## rhombohedral Hf$_2$MnCo$_3$ (R$\bar{3}$m), under biaxial strain of -1.5% in the (0001) plane
DFT-LDA results
net magnetization: 0.25 μB/atom

## CaV2O5 (Pmmn)
SOGGA results
net magnetization: 0.00 μB/atom

## orthorhombic CsEuAt$_3$ (Cmcm)
r2SCAN+rVV10 results
net magnetization: 0.00 μB/atom

## monoclinic Tl$_2$YNpSe$_4$ (P2/m)
r2SCAN+rVV10 results
net magnetization: 0.00 μB/atom

## trigonal Ca$_3$EuSn$_8$ (P$\bar{3}$m1)
GGA-PBEsol results
net magnetization: 0.58 μB/atom

## orthorhombic CrVO$_3$ (Ibca)
r2SCAN+U results
remark: the magnetic order is undecided
net magnetization: 0.60 μB/atom

## monoclinic Pd$_3$AgGe (P2$_1$/c)
r²SCAN results
net magnetization: 0.00 μB/atom

## tetragonal CeCoSb$_2$ (P4/nmm), under biaxial strain of +1.6% in the (110) plane
optB86b-vdW+SOC results
net magnetization: 0.20 μB/atom

## Mn5In2Al (I4/mmm)
GGA-PBEsol results
net magnetization: 1.24 μB/atom

## orthorhombic MnPdGe (Pnma)
r²SCAN results
net magnetization: 0.00 μB/atom
experiment: MnPdGe (P-62m): net moment 1.17 μB/atom (at 6 K)

## triclinic NiW$_3$(PO$_4$)$_6$ (P1)
r2SCAN+U results
net magnetization: 0.00 μB/atom

## orthorhombic RbMgPdF$_6$ (Imma)
r²SCAN results
net magnetization: 0.00 μB/atom

## monoclinic Sr$_2$Ca$_2$NiCo$_3$ (Pm), (2+2) SL
BEEF-vdW results
net magnetization: 0.31 μB/atom

## hexagonal La$_4$MnOS$_6$ (P6$_3$mc)
r²SCAN results
net magnetization: 0.00 μB/atom

## rhombohedral SnV$_3$Br$_8$ (R$\bar{3}$m)
r2SCAN+U+rVV10 results
net magnetization: 0.00 μB/atom

## tetragonal SrScMg$_2$ (P4/mmm)
r²SCAN results
net magnetization: 0.07 μB/atom